Computed values

Compound, Symmetry, System, Method, Remark, Calculated band gap [eV], expt.
tetragonal BaMnSbF, P4/nmm, -, HSE06 hybrid DFT, -, 1.54, -
GaN, -, "uniaxial [0001] strain of -3%, laterally clamped", HSE06@PBE, -, 3.40, "unstrained GaN (wurtzite, P63mc): band gap 3.44 eV (300 K)"
orthorhombic K2ZnO2, Ibam, -, HSE06 hybrid DFT, -, 3.71, -
monoclinic Hg7SeSTe5, Cm, -, r2SCAN meta-GGA, -, 0.00, -
tetragonal Al3P2As, I-4m2, -, HSE06@PBE, -, 2.17, -
orthorhombic BeICl, Pbam, -, HSE06 hybrid DFT, -, 5.65, -
B3N2As, I-4m2, -, GW (G0W0 from PBE), -, 1.61, -
orthorhombic CsNbMoO6, Imma, -, DD-r2SCANH with spin-orbit coupling, -, 3.85, -
tetragonal CrB2O6, I4_1, -, r2SCAN meta-GGA, -, 2.90, -
LuYI3Cl3, C2, -, HSE06 hybrid DFT, -, 4.16, -
Rb2Pd3Se4, Fddd, -, r2SCAN meta-GGA, -, 1.09, -
triclinic Sn2(BF4)IF2, P1, -, r2SCAN+rVV10, -, 3.41, -
triclinic K4Ge2SiTe6, P-1, -, r2SCAN meta-GGA, -, 1.63, -
karrooite (MgTi2O5), Cmcm, +1% (001) biaxial strain, DFT (PBE), -, 2.75, unstrained MgTi2O5 (Cmcm): band gap 3.6 eV (298 K)
tetragonal CaGaN, P4/nmm, -, BLYP, -, 0.00, -
MgAl2S4, R-3m, -, r2SCAN+rVV10, -, 2.45, "MgAl2S4 (Pnma): band gap 4.33 eV (single crystal, 13 K, optical absorption)"
rhombohedral LiMnFeF6, R3, -, HSE06 hybrid DFT, -, 3.36, -
hexagonal MoFe3 (0001) surface, P6_3/mmc, film 4.0 angstroms in thickness, DFT (PBEsol), -, 0.00, -
orthorhombic Ag5AsS4Cl2, Amm2, -, DD-RSH-CAM with spin-orbit coupling, -, 2.61, -
cubic CdAl2S4, Fd-3m, at the lattice parameters of ZnAl2S4, HSE06@PBE, -, 3.54, "unstrained CdAl2S4 (I-4): band gap 3.82 eV (single crystal, 295 K, transmittance and reflectance)"
half-Heusler HfPtGe, -, +0.8% [001] uniaxial strain, HSE06@PBE, -, 1.35, -
trigonal In2AlN3, P-3m1, shear strain of +4.5% between the [0001] and [11-20] directions, GW (G0W0 from PBEsol), -, 1.93, -
cubic Ca4Rh3H12, Im-3m, -, r2SCAN+rVV10, -, 0.00, -
Na3As-type Na3Sb, -, -, GW (G0W0 from PBE), "doubtful: differences from other cells or methods may come from unequal k-meshes, smearings or other settings", 1.04, "band gap 1.1 eV (hexagonal, Na3As type, n-type)"